Simulation summary

| formula | space group | case | experiment | functional | remark | result |
|---|---|---|---|---|---|---|
| Sc4Zn3Al | R-3m | neutral Sc-on-Zn antisite (site 1 of 2), 32-atom cell | - | r2SCAN+D3(BJ) | - | near-Fermi-level density of states (DOS, window half-width ≈ 0.4 eV) 0.819 states/eV per atom |
| Cu4Ge | P4/nbm | - | - | PBEsol+SOC | doubtful: it relaxed to a cell whose proportions differ from the given one's by over 8% | near-Fermi-level density of states (DOS, window half-width ≈ 0.2 eV) 0.254 states/eV per atom |
| YRhTeO6 | P-31c | - | - | DFT (r2SCAN) | - | rms displacement of Y along c at 298 K 0.062 Å; Y RMS displacement ⊥ c at 298 K 0.069 Å; rms displacement of Rh along c at 298 K 0.063 Å; Rh RMS displacement ⊥ c at 298 K 0.051 Å; rms displacement of Te along c at 298 K 0.061 Å; Te RMS displacement ⊥ c at 298 K 0.051 Å |
| SrCu2Ge | R-3m | at the lattice parameters of SrCu2Sn | - | DFT (r2SCAN) | - | ab-plane ρ × λ 18.71 10⁻¹⁶ Ω m²; ρ × λ parallel to the c axis 44.23 10⁻¹⁶ Ω m² |
| Nb6CoSn2 | P-62m | - | - | DFT (r2SCAN) | - | plasma energy ħω_p 2.46 eV; rms band velocity at the Fermi level 3.00 ×10⁵ m/s; ρ0λ product 25.5 ×10⁻¹⁶ Ω m²; ωp,min 2.10 eV; maximum Drude plasma frequency 3.04 eV; electrical resistivity times electron mean free path (ρ·λ) for transport along the best axis 17.4 ×10⁻¹⁶ Ω m² |
| V3Te4Se2 | C2/m | - | - | r2SCAN+SOC | - | m_orb(Se) for M ∥ [203] 0.001 μ_B |
| LaSm3O6 | Cm | - | - | G₀W₀@r2SCAN | 4f levels left out | calculated Eg^G₀W₀ 5.81 eV |
| CrGa4 | Im-3m | neutral Ga vacancy, supercell of 25 atoms | - | DFT (PBEsol) | - | near-Fermi-level density of states (DOS, window half-width ≈ 0.4 eV) 0.480 states/eV per atom |
| Cd4BeS5 | I-4 | interstitial Be, at the defect's most favorable μ limit | - | r2SCAN with HSE06 band edges | further charges may be stable | formation energy in the +2 charge state with the Fermi level at the valence band maximum -1.66 eV; formation energy in the +1 charge state with the Fermi level at the valence band maximum 0.81 eV; formation energy in the 0 charge state with the Fermi level at the valence band maximum 3.37 eV |
| LuSF | P4/nmm | - | LuSF (R-3m): volume = 18.72 Å³/atom (diffraction) | MS-B86bl | - | cell volume per atom 16 Å^3/atom |
| TiGeO4 | P21/c | - | - | hybrid DFT (HSE06) | - | calculated min. direct gap 3.22 eV; calculated band gap in the presence of spin-orbit coupling 3.22 eV |
| Ba2SrFe3O9 | P-3m1 | - | - | HISS | - | calculated E_gap 0.0 eV |
| Hf2TcIn | P4/mmm | partner: Mg(0001), face: (1 1 0) | - | r2SCAN+rVV10 | - | r2SCAN+rVV10 work of adhesion Wad with Mg(0001) 2.23 J m-2; ratio of work of adhesion to work of cohesion for the interface with Mg(0001) (DFT, r2SCAN+rVV10) 1.57; interfacial energy γ with the magnesium (0001) surface calculated using r2SCAN+rVV10 0.58 J m-2 |
| GaAl3Sb4 | P-43m | (100) facet, outermost layer a half layer of GaAl, subsurface 2 Sb, from the bulk band edges | - | hybrid DFT (HSE06) | - | surface ionization potential 4.9 eV |
| V9S8 | P1 | 600 K | - | DFT (r2SCAN) | - | lattice contribution to the thermal conductivity 4.0 W/mK; lattice thermal conductivity κ_pure of isotopically pure material 4.0 W/mK; phonon thermal conductivity for a grain size of 100 nm 2.9 W/mK; phonon thermal diffusivity Dph 1.6 mm²/s; volumetric heat capacity at constant volume 2.43 MJ/(m³ K); heat-capacity-weighted phonon–phonon linewidth in per cent of frequency 1.5 |
| Al | P4132 | - | - | DFT (r2SCAN) | - | L* value 97; CIELAB a* 0.00; CIELAB b* 0.00; chroma (C*ab) 0.00 |